First-principles data

| formula | space group | case | functional | remark | result | observed |
|---|---|---|---|---|---|---|
| h-magnesium oxide | - | +0.75% equibiaxial strain in (11-20) | PBEsol on HSE06 bands + SOC | - | one-third of the trace of the electron mobility tensor at 300 K 248.1 cm²/(V s); average electron mobility μe parallel to the strain plane at 300 K 242.0 cm²/(V s); electron mobility μ⊥ (perpendicular to the strained plane, T = 300 K) 260.4 cm²/(V s) | unstrained MgO (rocksalt, Fm-3m): electron mobility 10 cm²/(V s) (300 K, Hall mobility) |
| hexagonal BaAgP | P63/mmc | - | r²SCAN+rVV10 | - | E_form -0.89 eV atom⁻¹ | - |
| orthorhombic tellurium trioxide | Pnna | - | r2SCAN | - | cell volume per atom 12.9 Å^3/atom | TeO3 (R-3c): volume 11.27 Å³/atom (diffraction) |
| trigonal CdZnTe2 | P3m1 | Li_Zn | DD-RSH-CAM | - | (1-/0) CTL above the VBM 0.08 eV; (1-/0) CTL below the CBM 2.06 eV | - |
| (100) perovskite gadolinium scandate surface | - | top layer 2 O, then GdO, from the bulk band edges | r2SCAN | - | surface ionization potential 6.40 eV | - |
| cubic BiCu3Cr4O12 | Im-3 | - | r²SCAN+U | - | first-order pressure coefficient of the electronic gap -5.0 meV/GPa; calculated dE_g/d ln V 1.13 eV; calculated direct-gap volume deformation potential aV 1.13 eV; normalized volume derivative of the magnetic moment, (V/M)(dM/dV) 0.44; K 225 GPa | - |
| La2Pd2O5 | P42/m | - | r2SCAN | - | rms atomic displacement of lanthanum per Cartesian direction at 0 K 0.032 Å; rms atomic displacement of palladium per Cartesian direction at 0 K 0.032 Å; rms atomic displacement of oxygen per Cartesian direction at 0 K 0.054 Å | - |
| P-4m2 AlInAs2 (001) [zincblende (100)] covered by F-43m CdS (100), fit 4 | - | - | r²SCAN+rVV10 | - | minimum distance across the interface 2.39 Å | - |
| orthorhombic InGa2AlSb4 | Amm2 | -3% (100) biaxial strain, out-of-plane dimension fixed | r2SCAN | - | lowest optical phonon frequency at Γ (imaginary shown as negative) 30.66 cm-1 | - |
| orthorhombic Ca2Pd2Bi | Immm | - | r2SCAN | - | real dielectric function ε1(633 nm) 2.6; imaginary dielectric function ε2(633 nm) 18 | - |
| rhombohedral Y3Ag3SnS8 | R-3m | electrons in the conduction band | r²SCAN + SOC | The undoped crystal's own electrons and holes change the coefficient by 10 μV/K or more up to 10¹⁹ per cm³ at 600 K and up to 10¹⁹ at 900 K, and the second set's often at heavier doping and lower temperature too. Those values hang on the gap, and on giving electrons and holes the same relaxation time. r2SCAN usually makes a gap too narrow. HSE06 gives these bands a gap of 1.05 eV | thermoelectric power (TEP) at 900 K with doping of 1e+18 per cubic centimetre -56 μV/K; thermoelectric power (TEP) at 900 K with doping of 1e+19 per cubic centimetre -173 μV/K; thermoelectric power (TEP) at 900 K with doping of 1e+20 per cubic centimetre -200 μV/K; thermoelectric power (TEP) at 900 K with doping of 1e+21 per cubic centimetre -45 μV/K | - |
| cubic GaCr4Se8 | F-43m | - | r2SCAN | - | rms atomic displacement of gallium per Cartesian direction at 0 K 0.043 Å; rms atomic displacement of chromium per Cartesian direction at 0 K 0.047 Å; rms atomic displacement of selenium per Cartesian direction at 0 K 0.043 Å | - |
| orthorhombic Sr2SnS4 | Ama2 | S_Sn | r²SCAN+rVV10 with HSE06 band edges | further charges may be stable | emission bandwidth at 300 K for hole capture by a center of charge -2 0.47 eV | - |
| tetragonal K2LiScBr6 | I4/m | +1.5% equibiaxial strain in (001) | PET-OMat-S (machine-learned potential) | - | cell volume per atom 31.1 Å^3/atom | - |
| rhombohedral La2ScTe | R-3m | - | r2SCAN | - | bulk modulus B0 39 GPa | - |
| CsRb2ZnH5 | I4/mcm | - | r²SCAN shifted to the HSE06 gap | - | optical absorption edge at 1 μm⁻¹ (direct transitions only) 4.00 eV; calculated optical absorption onset relative to Eg 0.12 eV; optical absorption edge at 10 μm⁻¹ (direct transitions only) 5.14 eV; direct-transition absorption coefficient α(589 nm) 0.00 per μm; theoretical maximum power conversion efficiency of a 0.5 μm thick solar cell from direct absorption 0.0 % | - |
| orthorhombic ZnInON | Pca21 | - | r2SCAN | - | G 47 GPa; modulus of elasticity in tension 127 GPa | - |
| CuTi(PO4)2 | P1 | - | r²SCAN+U | - | formation energy relative to the convex hull 45 meV atom⁻¹; density 3.47 g/cm^3 | - |
| cubic ScPdCuZn | F-43m | - | WC | - | cell volume per atom 14.9 Å^3/atom | - |
| LiNbO3 | P21/c | - | r²SCAN + SOC | - | spin splitting of the valence band 0.00 meV; linear spin-splitting coefficient for holes 0.00 eV Å; CB spin splitting 0.00 meV; spin-splitting coefficient α for conduction electrons 0.00 eV Å | - |
| triclinic Ca2ZrTiGe2O10 | P-1 | - | r2SCAN | - | electronic part of the relative permittivity at the r²SCAN level 3.94 | - |
| Mg2CdZnTe4 | P-4m2 | - | LDA+U | - | cell volume per atom 31.1 Å^3/atom | - |
| orthorhombic calcium orthostannate | Pnma | - | r2SCAN | - | lowest optical phonon frequency at Γ (imaginary shown as negative) 53.58 cm-1; orientationally averaged electronic relative permittivity εr,∞ 3.287; directionally averaged long-wavelength refractive index 1.813 | - |
| single-layer ZrSe2 supported on Pd (110) | - | - | r²SCAN+rVV10 | - | unrelaxed work of separation W_sep 1.59 J/m2; vertical separation dz at the interface 2.00 Å; work function Φ of the contact 4.82 eV | - |